PBEsol gives the Ba-Al compound BaAl4 (I4/mmm) a volume of 22.9 Å³/atom.
HSE06+D3 gives Hg3(AsO4)I (P21/m) a volume of 21.5 Å³/atom.
PBE predicts that lithium barium zinc arsenide (Li2BaZnAs2) (C2/m) has a theoretical band gap of 0.67 eV.
r2SCAN predicts that NaBeBN2 (Fmmm) has a magnetic moment of 0.00 μB/atom.
r2SCAN predicts that LaTcAsO (P4/nmm) (remark: the magnetic order is undecided) has a largest atomic moment of 0.74 μB, a magnetisation of 0.12 T, a size of the spin polarisation at Fermi level of 11 % and a lead of parallel spins over the best other order of 0.1 meV per magnetic atom.
r2SCAN+rVV10 gives the Zn-Ga compound ZnGa (R-3m) a volume of 15.8 Å³/atom.
rev-vdW-DF2 predicts that HfTe4 (P4/nmm) has a formation energy of -0.32 eV/atom.
r2SCAN gives NaRaSF (P4/nmm) a density of 5.20 g/cm³, an energy above competing phases of 40 meV/atom and a cohesive energy of 4.16 eV/atom.
HSE06 gives GaSnGeP (R3m) a magnetic moment of 0.00 μB/atom.
optB88-vdW gives the Lu-Cd compound LuCd (Pm-3m) (fixed LuZn cell) a density of states within about 0.2 eV of the Fermi level of 0.952 states/eV per atom and a mean Fermi velocity of 3.519 10⁵ m/s.
PET-OMat-S+D3(BJ) (machine-learned potential) gives MoSSe (P-3m1) a formation energy of -0.84 eV/atom.
r2SCAN predicts that lithium palladium germanide (LiPdGe2) (Pbam) has a formation energy of -0.33 eV/atom.
r2SCAN+rVV10 gives the Sm-Bi compound SmBi3 (P63/mmc) a volume of 30.2 Å³/atom.
r2SCAN, of the electrons alone, at long wavelengths predicts that Na2HgSe2 (Ibam) has a birefringence of 0.331 and a refractive index of 2.398.
DD-r2SCANH predicts that KH2F3 (Immm) has a theoretical band gap of 14.03 eV.
r2SCAN predicts that EuSbO4 (P21/c) (remark: the magnetic order is undecided) has a magnetic moment of 1.00 μB/atom.
GW (G0W0 from r2SCAN) predicts that LiZn2BO4 (Pmc21) has a theoretical band gap of 5.69 eV.
r2SCAN+rVV10 gives lithium platinum arsenide (Li2PtAs2) (P21/c) a density of 7.04 g/cm³, an energy above competing phases of -18 meV/atom and a cohesive energy of 3.81 eV/atom.
r2SCAN+rVV10 gives NiC2N2H8(C2O4) (C2/m) a magnetic moment of 0.00 μB/atom.
PBE predicts that cubic aluminum monophosphide has a hole mass (harmonic mean over directions) of 0.345 m_e.
r2SCAN+rVV10 gives Cs2FeNiH6 (Fm-3m) a volume of 14.6 Å³/atom.
r2SCAN gives zinc iron selenide (ZnFe2Se4) (I-4) a largest atomic moment of 3.46 μB, a magnetisation of 0.00 T and a lead of parallel spins over the best other order of -455 meV per magnetic atom.
HSE06 predicts that thallium silver gallium fluoride (Tl2AgGaF6) (C2/m) has a theoretical least direct gap of 4.69 eV.
r2SCAN+rVV10 predicts that silver mercury gallium selenide (AgHg2GaSe4) (I-42m) has a magnetic moment of 0.00 μB/atom.
PET-OMAD-S (machine-learned potential) gives B2 ScAg (under uniaxial strain of +3% in the [001] direction) a volume of 19.4 Å³/atom. As measured, unstrained ScAg (Pm-3m) has a volume of 19.86 Å³/atom (diffraction).
r2SCAN+rVV10 predicts that MoSbSe2 (P3m1) (remark: the crystal is unstable) has an energy to give off solid Se of 0.59 eV per Se atom.
r2SCAN gives B2 TiRu a bulk modulus of 231 GPa.
HSE06 predicts that TlBO3 (C2/c) has a theoretical least direct gap of 2.65 eV.
r2SCAN gives molybdenum manganese phosphide (MoMnP2) (P63/mmc) (spin-paired calculation) a density of 6.71 g/cm³, a cohesive energy of 4.39 eV/atom and a states at Fermi level of 0.75 per eV per atom.
r2SCAN predicts that 2H-YCuO2 has a magnetic moment of 0.00 μB/atom.
r2SCAN+rVV10, from the optical spectrum predicts that strontium bismuth iodide (SrBiI) (I4/mmm) has a plasma energy of the free electrons of 4.18 eV.
r2SCAN predicts that CoV2S4 (Fd-3m) has a density of 3.91 g/cm³, an energy above competing phases of 39 meV/atom, a cohesive energy of 4.71 eV/atom and a states at Fermi level of 0.41 per eV per atom.